crystal  space group  system  expt.  theory  calculated E_gap [eV]
Pt2Ta4N3  P63/mmc, #194  -  -  GGA-PBEsol  0.0
monoclinic GeP  C2/m  on the r2SCAN+rVV10 structure  band gap 0.9 eV  G₀W₀@r2SCAN  1.2
Pt2PdZn4  I4/mmm, #139  -  -  HSE  0.0
HfNb2TaC4  Pmmm, #47  -  -  PBEsol+DMFT  0.0
TlNiCl3  P63/mmc, #194  -  -  HSE  4.2
YAu2Ga  P63/mmc, #194  -  -  r²SCAN  0.0
C18H12N4  P-1, #2  -  -  rVV10  1.4
C2H14F4O5SZr  P-1, #2  -  -  HSE  6.3
TaIrP  Pnma, #62  -  -  HSE  0.0
ScPdGa5  P4/mmm, #123  -  -  MS2  0.0
Ga4Se3  Pnnm, #58  -  -  HSE  1.1
YBi3Ru4O14  R-3m, #166  -  -  HSE  0.7
Na9LaSi4S12  C2, #5  -  -  r²SCAN  2.9
K2U2HfTe6  C2/m, #12  -  -  HSE  0.5
ordered Mg0.6Zn0.4Se0.4Te0.6  R3m, #160  -  -  PBE0  2.5
AgSbSe  Pnma, #62  -  -  HSE12s  0.7